DFT results

[DFT-r2SCAN] AlCo₃ (Fm3̄m, cubic): density of states at the Fermi energy = 0.68 per eV per atom
[DSH] CaLiAs (P4/nmm, tetragonal), neutral As-on-Li antisite defect, 24-atom supercell: calculated largest spacing between adjacent energy levels near the Fermi level = 1.305 eV, calculated occupied-unoccupied gap = 1.305 eV
[r²SCAN+rVV10 with HSE06 band edges] Zr₃GeO₈(001) contacted by δ-NbN(100) (remark: this method failed a lab check: a barrier's change between two metals on one substrate): electron barrier height = 1.61 eV, hole barrier height = 4.11 eV
[DFT-r2SCAN] B2 MnNi: length of lattice vector a = 2.923 Å, density ρ = 7.559 g/cc, ⟨d_NN⟩ = 2.531 Å, shortest Mn–neighbor distance in the first coordination shell = 2.531 Å, maximum distance from Mn to its first-shell neighbors = 2.531 Å [observed: a = 2.97 Å (β, cubic, powder, precipitate isolated from aged Fe-Ni-Mn martensite, X-ray diffraction)]
[SCAN+rVV10] IrFeZr₂ (P4/mmm, tetragonal), ↑↑↓: magnetic moment = 0.1 Bohr magnetons per atom
[DFT-r2SCAN] NiZn₄Se₅ (P1, triclinic): average volume per atom = 22 Å^3/atom
[r²SCAN+DMFT at 600 K with a fixed double counting, paramagnetic] Fe₂Nb₄Ge (P6/mmm, hexagonal), double counting: fixed, bands: r2scan, kelvin: 600: gap in the paramagnetic DMFT spectral function = 0.0 eV, DMFT mass enhancement = 1.30, γ per formula unit (DMFT) = 24.1 mJ/(mol K²), maximum persistent local moment μ_loc (one Cartesian component, paramagnetic DMFT) = 0.40 μB, highest DMFT-calculated instantaneous local moment along the quantization axis = 1.84 μB
[EAM (force field)] CuNiZr₄ (I422, tetragonal), (100) facet, 6.5 Å thin film: specific surface energy = 2.1 J/m^2
[DFT-r2SCAN] InZn₅Ti₆ (Immm, orthorhombic): shear modulus G = 64.0 GPa, elastic modulus = 161 GPa, ν = 0.26, density ρ = 6.29 g/cc, bulk modulus B = 112 GPa, universal anisotropy index A^U = 1.2
[PET-OMat-S (machine-learned potential)] AlGa₆La (P4/mmm, tetragonal), +2% strain applied along the [110] axis: E(ε) − E(0) = 0.675 meV atom⁻¹, uniaxial normal stress (compression negative) = 0.506 GPa
[DFT-r2SCAN] matlockite-type europium oxychloride: B/G = 1.99, longitudinal sound velocity v_L = 4.39 km s⁻¹, transverse sound velocity = 2.40 km s⁻¹, mean acoustic wave velocity = 2.68 km s⁻¹, T_D = 306 K, minimum lattice contribution to the thermal conductivity = 0.75 W/mK
[DFT-r2SCAN] FeMn₃Na₃S₈ (R3̄m, rhombohedral): shortest Mn–S distance = 2.40 Å, shortest Fe–S distance = 2.45 Å, shortest Na–S distance = 2.80 Å
[DFT-r2SCAN] ZrRhP (Pnma): average volume per atom = 15 Å^3/atom
[r²SCAN+rVV10] Al₂TlCsCl₈ (R3̄, rhombohedral): effective mass of electrons in the (001) plane = 0.63 m_0, electron effective mass along [001] = 0.93 m_0
[r²SCAN+rVV10] CeTlCsBr₆ (P3̄1c, trigonal): E_hull = 74 meV atom⁻¹, cohesive energy of the solid = 3.46 eV atom⁻¹, density ρ = 4.15 g/cc, DFT+SOC formation energy = -1.624 eV atom⁻¹
[DFT-r2SCAN] Ca2Cu4SiGe (P-3m1), Li substituting for Cu (next to 3 Cu and 3 Si), 1 in 16: substitution energy E_sub = 0.1 eV
[PET-OMAD-S (machine-learned potential)] TaNb2WC4 (R3m): formation enthalpy = -0.4 eV atom⁻¹
[DFT-HSE06] TaSc₂FeS₆ (P3̄1m, trigonal): calculated band-gap energy = 0.4 eV
[DFT-r2SCAN] Ga₃Nd₅ (I4/mcm, tetragonal), (110) facet, terminated by Ga over Nd₄Ga₂: WF = 3.6 eV
[r²SCAN+D3] Ag₅CsTe₃ (P4₂/mnm, tetragonal): average volume per atom = 27 Å^3/atom [observed: volume 27.51 Å³/atom (diffraction)]
[DFT-r2SCAN] Ga₂BiS₄ (P4/nnc, tetragonal): Fröhlich α (holes) = 2.64, polaron binding energy E_p (holes) = 78 meV, effective mass of the hole polaron = 3.3 m_0, average longitudinal optical (LO) phonon energy = 28 meV
[r²SCAN+rVV10] P-4m2 AlInP2(100) [zincblende (110)] on Pnnm CaCl2(100): work of separation = 0.712 J/m^2, minimum interfacial distance = 2.24 Å, interfacial dipole energy = -0.0738 eV
[DFT-r2SCAN] ruthenium tetroxide (RuO₄) (C2/c, monoclinic), O 1s core electrons, reference: IrO2, in space group 136: core-level binding energy referenced to the VBM = 528.49 eV, XPS chemical shift = -1.51 eV, initial-state shift = -2.62 eV, final-state contribution to the core-level shift = 1.11 eV
[DFT-r2SCAN] NbCs₂F₆ (P3̄m1, trigonal): vibrational free energy at 50 K = 36 meV atom⁻¹, vibrational free energy at 100 K = 31 meV atom⁻¹, vibrational free energy at 200 K = 9 meV atom⁻¹, vibrational free energy at 298 K = -23 meV atom⁻¹, vibrational free energy at 600 K = -162 meV atom⁻¹, vibrational free energy at 1000 K = -404 meV atom⁻¹